DFT results

## PbCs$_{2}$BrCl$_{2}$I [Imm2]
r2SCAN+rVV10 results
remark: doubtful: it includes the strain energy of another functional's geometry
energy relative to the composition-weighted average of Cs$_{2}$PbBr$_{3}$I and Cs$_{2}$PbCl$_{3}$I in their I4mm forms: 10.95 meV atom⁻¹

## antimony arsenide [R-3m]
r2SCAN+rVV10 results
DOS at the Fermi level (SOC included): 0.07 per eV per atom

## KBPO$_{4}$F [Cc]
r²SCAN results
second-order elastic constant C$_{44}$: 21.6 GPa
second-order elastic constant C$_{55}$: 21.4 GPa
second-order elastic constant C$_{66}$: 45.1 GPa
second-order elastic constant C$_{15}$: 1.8 GPa
second-order elastic constant C$_{25}$: -0.3 GPa
second-order elastic constant C$_{35}$: 1.2 GPa

## Ge3Se2S [C2/m]
HSE06+D3 results
calculated VBM–CBM gap: 0.00 eV

## Bi$_{2}$TeS$_{2}$ [R-3m]
r2SCAN and r2SCAN+rVV10 results
ε$_{s}$: 79.2

## ScAsS [P3m1]
r²SCAN results
ΔE$_{f}$: -1.46 eV per atom

## Sn$_{4}$IrRh$_{3}$La$_{2}$ [P-4m2], 119Sn Mössbauer spectroscopy
r²SCAN results
mean isomer shift δ with respect to CaSnO$_{3}$ or SnO$_{2}$: 1.63 mm/s

## CaVO3 [R-3c], (10-11) surface, ending in half a plane of CaO over O
r²SCAN results
E$_{surf}$: 1.23 J/m2

## CuCo$_{3}$Ta$_{2}$ [R-3m]
PBEsol results
remark: without LO-TO splitting
highest phonon wavenumber at q = 0 (without LO–TO splitting): 397 1/cm

## lanthanum(III) phosphate [Cmcm]
r²SCAN results
K$_{0}$: 105 GPa
measured: LaPO4 (P21/c): bulk modulus = 125 GPa (single crystal, high-pressure single-crystal X-ray diffraction)

## tripotassium phosphide [P6$_{3}$/mmc], (0001)-plane biaxial strain: +1.2%
PBEsol results
remark: without LO-TO splitting
highest phonon wavenumber at q = 0 (without LO–TO splitting): 174 1/cm

## Rb3SmCl6 [P21/c]
r2SCAN+rVV10 shifted to the HSE06 gap results
long-wavelength refractive index: 1.61
electronic contribution to the dielectric constant: 2.59
real refractive index (589 nm): 1.63
long-wavelength birefringence: 0.006
birefringence value (Δn) at λ = 589 nm: 0.006
Abbe's number: 45